{"compound": "Co₂CrRh", "space_group": "I-4m2, #119", "method": "r²SCAN", "field gradient Vzz (Cr) [×10²¹ V/m²]": -1.14, "field gradient's asymmetry (Cr)": 0.00, "quadrupole coupling size (Cr) [MHz]": 4.14, "highest NQR line (Cr) [MHz]": 2.07, "field gradient Vzz (Rh) [×10²¹ V/m²]": 3.75, "field gradient's asymmetry (Rh)": 0.00}
{"compound": "SrPH", "space_group": "R3m", "method": "PET-OMat-S (machine-learned potential)", "lowest optical phonon at the zone centre (negative if imaginary) [cm⁻¹]": 144.8}
{"compound": "GaO₈V₃", "space_group": "Cm, #8", "method": "vdW-DF", "largest spin moment on one atom [μB]": 0.894}
{"compound": "Cu2MgSnSe4", "space_group": "I-42m", "method": "r2SCAN+rVV10", "density [g/cm³]": 5.14, "energy above competing phases [meV/atom]": 28, "cohesive energy [eV/atom]": 3.63, "measured": "density 5.197 g/cm³ (tetragonal, X-ray density)"}
{"compound": "S₂Sb₂Se", "space_group": "R-3m, #166", "method": "r2SCAN+D4", "volume [Å³ per atom]": 25.5}
{"compound": "delafossite AgO₂Sc", "space_group": "R-3m, #166", "system": "(11-20) slab, 9.6 Å thick film", "method": "MACE-MPA-0 (machine-learned potential)", "surface energy [J/m²]": 0.93}
{"compound": "AsB₃La₄Rh₁₂", "space_group": "Im-3m, #229", "method": "r²SCAN", "reflectance (450 nm) [%]": 47, "reflectance (550 nm) [%]": 50, "reflectance (633 nm) [%]": 54, "reflectance (650 nm) [%]": 54}
{"compound": "KSb₀.₅Nb₀.₅O₃/BaTiO₃, coherently strained to (001)-oriented SrTiO₃", "method": "a dielectric-dependent hybrid + SOC", "hole barrier from the first layer into the second [eV]": -0.790, "calculated first layer's gap [eV]": 4.954, "calculated second layer's gap [eV]": 3.203}
{"compound": "Pt6CuGa", "space_group": "P4/mmm", "method": "r²SCAN", "unscreened plasma energy of free electrons [eV]": 5.81, "lowest plasmon [eV]": 22.03, "plasmonic quality −ε1/ε2 at 633 nm": 0.26, "sunlight absorbed by an opaque piece [%]": 31, "daylight through a 10 nm film [%]": 18, "width of hyperbolic range [eV]": 0.00}
{"compound": "BLi₃O₃", "space_group": "P2₁/c, #14", "system": "point defect Hᵢ", "method": "r2SCAN with HSE06 band edges", "transition level above valence band (+1/-1) [eV]": 3.98, "transition level below conduction band (+1/-1) [eV]": 3.29}
{"compound": "CaEr₂S₄", "space_group": "Pnma, #62", "method": "r²SCAN", "mean electron effective mass [electron masses]": 0.48}
{"compound": "CaO₄S", "space_group": "P6₄22, #181", "system": "p-type transport", "method": "HSE06 + SOC", "Seebeck coefficient at 600 K (doping 1e+18 per cm³) [μV/K]": 756, "Seebeck coefficient at 600 K (doping 1e+19 per cm³) [μV/K]": 557, "Seebeck coefficient at 600 K (doping 1e+20 per cm³) [μV/K]": 360, "Seebeck coefficient at 600 K (doping 1e+21 per cm³) [μV/K]": 170}
{"compound": "Fe₂La₂LiO₁₂Po₂", "space_group": "P3, #143", "method": "r2SCAN+U", "volume [Å³ per atom]": 13.8}
{"compound": "FeNi₂Se₃", "space_group": "P2₁/m, #11", "method": "r2SCAN+rVV10", "states at the Fermi level [per eV per atom]": 0.58}
{"compound": "8H-Ba₂CrO₆Ta", "method": "r2SCAN+U", "gap slope with pressure [meV/GPa]": -24.0, "calculated gap slope with log volume [eV]": 3.67, "calculated least direct gap slope with log volume [eV]": 3.49, "log moment slope with log volume": 0.25, "hydrostatic bulk modulus [GPa]": 152}
{"compound": "TlFeBr4", "space_group": "Pnna", "method": "r2SCAN+U+rVV10", "electron density of states mass [m_e]": 9.5, "effective density of conduction states at 300 K [per cm³]": 7.4e+20, "distance to the next conduction band of its spin [eV]": 0.00, "hole mass [m_e]": 4.1, "hole density of states mass [m_e]": 4.8, "effective density of valence states at 300 K [per cm³]": 2.6e+20}
{"compound": "GeLi₄Se₄", "space_group": "Cmcm, #63", "method": "r2SCAN shifted to the HSE06 gap", "refractive index at 589 nm (along a)": 2.38, "refractive index at 589 nm (along b)": 2.34, "refractive index at 589 nm (along c)": 2.36}
{"compound": "cubic O₃Re", "space_group": "Pm-3m, #221", "system": "point defect N(O), x_N = 4.17%", "method": "GGA-PBEsol", "remark": "doubtful", "density of states within about 0.4 eV of the Fermi level [states/eV per atom]": 0.230}
{"compound": "F₅OV₂", "space_group": "P1, #1", "method": "r2SCAN+U", "energy above hull [meV/atom]": 0.0, "density [g/cm³]": 3.52}
{"compound": "ZrMn2Ge2", "space_group": "I4/mmm", "method": "r²SCAN", "interband ε2 (3 eV)": 12, "interband ε2 (5 eV)": 10}
{"compound": "Cr₃Si", "space_group": "Fm-3m, #225", "system": "with the lattice vectors of Co₃Si", "method": "r²SCAN", "remark": "doubtful", "density of states within about 0.2 eV of the Fermi level [states/eV per atom]": 0.381, "mean Fermi velocity [10⁵ m/s]": 3.513, "spin polarisation near the Fermi level [%]": -85.24, "largest spin moment on one atom [μB]": 1.582}
{"compound": "Na₂O₃Sn", "space_group": "C2/c, #15", "method": "HSE", "calculated band gap [eV]": 4.40, "measured": "band gap 4.2 eV (powder, diffuse reflectance at room temperature)"}
{"compound": "Al₂As₄Ba₂Ca", "space_group": "C2/m, #12", "method": "GGA-PBEsol", "bulk modulus [GPa]": 45}
{"compound": "ScRu2Ga2", "space_group": "P4/mbm", "method": "r²SCAN", "states at the Fermi level [per eV per atom]": 0.33}